First-principles data

Task: estimate the r2SCAN result for V4WRu in P4/mmm.
Answer: formation energy relative to the convex hull 15 meV atom⁻¹, cohesive energy per atom 5.74 eV/atom, electronic DOS g(EF) 0.55 per eV per atom, bare linear specific-heat coefficient γb 7.74 mJ/(mol K²), mass density 9.94 g/cm³ and spin-orbit-corrected formation energy per atom -0.243 eV/atom

Task: estimate the r2SCAN result for CaPt4Tl in F-43m.
Answer: formation energy relative to the convex hull 0.0 meV atom⁻¹, cohesive energy per atom 5.14 eV/atom, electronic DOS g(EF) 0.29 per eV per atom, bare linear specific-heat coefficient γb 4.08 mJ/(mol K²), mass density 15.27 g/cm³ and spin-orbit-corrected formation energy per atom -0.614 eV/atom

Q: What does r2SCAN+rVV10 give for La6P2OSe3 in C2/m?
A: The formation energy relative to the convex hull is 84 meV atom⁻¹, the cohesive energy per atom is 5.86 eV/atom, the electronic DOS g(EF) is 0.26 per eV per atom, the bare linear specific-heat coefficient γb is 7.4 mJ/(mol K²) and the mass density is 6.11 g/cm³.

Task: estimate the PBEsol+DMFT result for Fe2B in I4/mcm (external pressure of 4.5 GPa).
Answer: coefficient of the T-linear term in the electronic heat capacity 33.69 mJ/(mol K²)
As measured, Fe2B (I4/mcm) at ambient pressure has a Sommerfeld coefficient of 10.641 mJ/(mol K²).

Q: What does r2SCAN+rVV10 give for a-TiO2-La2O3 (molar ratio 79.5:20.5) (remark: a learned potential made the glass)?
A: The S_vib(300 K) is 2.39 k_B per atom and the zero point energy EZP is 67.8 meV atom⁻¹.

Task: estimate the r2SCAN+rVV10 result for wurtzite InAs.
Answer: average atomic volume at 300 K 28.27 A^3/atom, crystal density (300 K) 5.57 g/cm³, static bulk modulus B0 60 GPa, B(0 K) 59 GPa, B(300 K) 58 GPa and heat capacity Cp at 300 K 47.6 J/(mol K)
In the lab, InAs (F-43m) shows a volume of 27.79 Å³/atom (diffraction), a density of 5.67 g/cm³ and a bulk modulus of 57.94 GPa. In the lab, InAs (zincblende, F-43m) shows a heat capacity of 47.4 J/(mol K).

Task: estimate the PET-MAD, anharmonic (SCPH), at 300 K, on a structure that the potential relaxed and DFT didn't result for RbZn2Sb2 in I4/mmm (temperature: 300).
Answer: volume at 300 K from SCPH with a machine-learned potential 29.41 A^3/atom and vibrational entropy at 300 K from SCPH with a machine-learning potential 234.5 J/(mol K)

Q: What does r2SCAN give for BiSc6Se3S2 in C2/m?
A: The formation energy relative to the convex hull is 90 meV atom⁻¹, the cohesive energy per atom is 5.03 eV/atom, the electronic DOS g(EF) is 0.47 per eV per atom, the bare linear specific-heat coefficient γb is 13.2 mJ/(mol K²), the mass density is 5.23 g/cm³ and the spin-orbit-corrected formation energy per atom is -1.699 eV/atom.

Q: What does r2SCAN give for RhRuO4 in Cmmm?
A: The formation energy relative to the convex hull is 0.0 meV atom⁻¹, the cohesive energy per atom is 4.95 eV/atom, the electronic DOS g(EF) is 0.24 per eV per atom, the bare linear specific-heat coefficient γb is 3.42 mJ/(mol K²) and the mass density is 7.13 g/cm³.

Q: What does r2SCAN give for YV2Co10 in Immm?
A: The formation energy relative to the convex hull is 50 meV atom⁻¹, the cohesive energy per atom is 4.72 eV/atom, the electronic DOS g(EF) is 0.81 per eV per atom, the bare linear specific-heat coefficient γb is 25.0 mJ/(mol K²) and the mass density is 8.08 g/cm³.

Task: estimate the PBEsol+DMFT result for Ti2ZrC in P6_3/mmc.
Answer: coefficient of the T-linear term in the electronic heat capacity 6.804 mJ/(mol K²)

Q: What does r2SCAN give for Sr2CuAsN in P2_1/m?
A: The formation energy relative to the convex hull is 59 meV atom⁻¹, the cohesive energy per atom is 3.85 eV/atom, the electronic DOS g(EF) is 0.41 per eV per atom, the bare linear specific-heat coefficient γb is 4.80 mJ/(mol K²) and the mass density is 4.96 g/cm³.

Task: estimate the r2SCAN+rVV10 result for Ba12Pt5As in C2/m.
Answer: formation energy relative to the convex hull 42 meV atom⁻¹, cohesive energy per atom 4.06 eV/atom, electronic DOS g(EF) 0.68 per eV per atom, bare linear specific-heat coefficient γb 28.8 mJ/(mol K²), mass density 5.43 g/cm³ and spin-orbit-corrected formation energy per atom -0.666 eV/atom

Task: estimate the r2SCAN result for Ba2CuAu3Sn4 in P-4m2.
Answer: formation energy relative to the convex hull 23 meV atom⁻¹, cohesive energy per atom 3.70 eV/atom, electronic DOS g(EF) 0.40 per eV per atom, bare linear specific-heat coefficient γb 9.4 mJ/(mol K²), mass density 9.07 g/cm³ and spin-orbit-corrected formation energy per atom -0.577 eV/atom

Q: What does r2SCAN with the coupling to phonons give for Mo2B in I4/m (spin-orbit: if heavy)?
A: The Sommerfeld coefficient γ (r2SCAN, SOC-corrected where applicable) is 8.02 mJ/(mol K²).
When Mo2B (I4/mcm) is measured, the Sommerfeld coefficient is 8.52 mJ/(mol K²).

Q: What does PBEsol+DMFT give for Fe2Pd4SeS3 in Cm?
A: The coefficient of the T-linear term in the electronic heat capacity is 15.30 mJ/(mol K²).

Task: estimate the r2SCAN result for Ag9In4 with gold occupying 4 out of 36 silver sites and antimony occupying 3 out of 16 indium sites (remark: it fails the test of stability).
Answer: ΔV/V on formation from the elements -5.70 %, energy of formation ΔEf -0.0445 eV/atom and formation energy relative to competing phases 0.063 eV/atom

Task: estimate the first-order quasi-harmonic phonons in HSE06 (with r2SCAN's k-mesh correction) result for AgAsO3 in R-3.
Answer: mean linear thermal expansivity αV/3 at 300 K from HSE06 10.1 ppm/K, HSE06 average coefficient of linear thermal expansion between 300 and 1000 K 11.4 ppm/K, average Grüneisen parameter at 300 K (HSE06) 1.22, thermal pressure coefficient γV at 300 K calculated with HSE06 3.06 MPa/K, HSE06-calculated bulk modulus in the Reuss approximation at T = 300 K 94.9 GPa and heat capacity at constant pressure at 300 K by HSE06 92.5 J/(mol K)

Task: estimate the r2SCAN+rVV10 result for CaLa2YBi4 in P2/m.
Answer: formation energy relative to the convex hull 55 meV atom⁻¹, cohesive energy per atom 4.27 eV/atom, electronic DOS g(EF) 0.47 per eV per atom, bare linear specific-heat coefficient γb 8.80 mJ/(mol K²), mass density 7.51 g/cm³ and spin-orbit-corrected formation energy per atom -1.132 eV/atom

Q: What does PET-OMAD-S (machine-learned potential) give for CaO in P6_3/mmc?
A: The softest optical mode frequency at q = 0 (negative if unstable) is 199.4 cm⁻¹, the directionally averaged linear coefficient of thermal expansion (CTE) at 300 K is 9.364 ppm/K, the linear thermal expansivity normal to the c-axis at 300 K is 7.576 ppm/K, the linear expansion coefficient α∥c at 300 K is 12.94 ppm/K, the macroscopic Grüneisen parameter at 300 K is 1.192 and the constant-pressure heat capacity (Cp) at 300 K is 42.18 J/(mol K).
In the lab, CaO (B1, Fm-3m) shows a heat capacity of 42.1 J/(mol K) (298.15 K). In the lab, CaO (Fm-3m) shows a linear thermal expansion coefficient of 12.6 10⁻⁶/K (294 to 811 K), a linear thermal expansion coefficient of 13.1 10⁻⁶/K and a Grüneisen parameter of 1.19.

Q: What does r2SCAN give for TiTaCrIr in F-43m?
A: The formation energy relative to the convex hull is 55 meV atom⁻¹, the cohesive energy per atom is 6.30 eV/atom, the electronic DOS g(EF) is 0.22 per eV per atom, the bare linear specific-heat coefficient γb is 2.12 mJ/(mol K²), the mass density is 13.27 g/cm³ and the spin-orbit-corrected formation energy per atom is -0.505 eV/atom.

Q: What does r2SCAN+rVV10 give for Ge3TeSe2 in P3m1?
A: The phonon contribution to the entropy (T = 50 K) is 39.6 J/(mol K), the phonon contribution to the entropy (T = 100 K) is 106.2 J/(mol K), the phonon contribution to the entropy (T = 200 K) is 197.4 J/(mol K), the phonon contribution to the entropy (T = 298 K) is 255.0 J/(mol K), the phonon contribution to the entropy (T = 600 K) is 358.2 J/(mol K) and the phonon contribution to the entropy (T = 1000 K) is 433.8 J/(mol K).

Q: What does r2SCAN give for Zn6Ga in R-3?
A: The formation energy relative to the convex hull is 99 meV atom⁻¹, the cohesive energy per atom is 1.57 eV/atom, the electronic DOS g(EF) is 0.23 per eV per atom, the bare linear specific-heat coefficient γb is 3.78 mJ/(mol K²) and the mass density is 6.94 g/cm³.

Q: What does r2SCAN give for A-site-ordered perovskite NaCu3V4O12?
A: The formation energy relative to the convex hull is 33 meV atom⁻¹, the cohesive energy per atom is 5.31 eV/atom, the electronic DOS g(EF) is 0.24 per eV per atom, the bare linear specific-heat coefficient γb is 11.2 mJ/(mol K²) and the mass density is 5.37 g/cm³.

Task: estimate the PBEsol+DMFT result for AuPd2 in Immm (cell parameters taken from AuAg2).
Answer: coefficient of the T-linear term in the electronic heat capacity 12.351 mJ/(mol K²)

Q: What does r2SCAN give for Ca2AgSi2 in C2/m?
A: The formation energy relative to the convex hull is 12 meV atom⁻¹, the cohesive energy per atom is 3.78 eV/atom, the electronic DOS g(EF) is 0.31 per eV per atom, the bare linear specific-heat coefficient γb is 3.65 mJ/(mol K²) and the mass density is 3.68 g/cm³.

Q: What does r2SCAN give for Sc2Rh2Au in P4/mbm?
A: The formation energy relative to the convex hull is 102 meV atom⁻¹, the cohesive energy per atom is 5.30 eV/atom, the electronic DOS g(EF) is 0.51 per eV per atom, the bare linear specific-heat coefficient γb is 6.00 mJ/(mol K²), the mass density is 9.42 g/cm³ and the spin-orbit-corrected formation energy per atom is -0.834 eV/atom.

Task: estimate the r2SCAN result for BaMg2RhZn in P4/mmm.
Answer: formation energy relative to the convex hull 48 meV atom⁻¹, cohesive energy per atom 2.77 eV/atom, electronic DOS g(EF) 0.56 per eV per atom, bare linear specific-heat coefficient γb 6.65 mJ/(mol K²) and mass density 4.64 g/cm³

Q: What does r2SCAN+rVV10 give for Sr3Pt3Bi4 in I-43d?
A: The formation energy relative to the convex hull is 79 meV atom⁻¹, the cohesive energy per atom is 4.16 eV/atom, the electronic DOS g(EF) is 0.69 per eV per atom, the bare linear specific-heat coefficient γb is 16.2 mJ/(mol K²), the mass density is 10.24 g/cm³ and the spin-orbit-corrected formation energy per atom is -0.683 eV/atom.

Task: estimate the r2SCAN result for LaZn2 in Imma.
Answer: Cv(50 K) 36.3 J/(mol K), Cv(100 K) 60.3 J/(mol K), Cv(200 K) 70.8 J/(mol K), Cv(298 K) 72.9 J/(mol K), Cv(600 K) 74.4 J/(mol K) and Cv(1000 K) 74.7 J/(mol K)

Q: What does PBEsol+DMFT give for Mn2Ga2Ge in P-3m1?
A: The coefficient of the T-linear term in the electronic heat capacity is 72.60 mJ/(mol K²).

Task: estimate the r2SCAN+rVV10 result for SrCr4Se8 in R-3m.
Answer: formation energy relative to the convex hull 42 meV atom⁻¹, cohesive energy per atom 3.93 eV/atom, electronic DOS g(EF) 0.41 per eV per atom, bare linear specific-heat coefficient γb 12.5 mJ/(mol K²) and mass density 4.79 g/cm³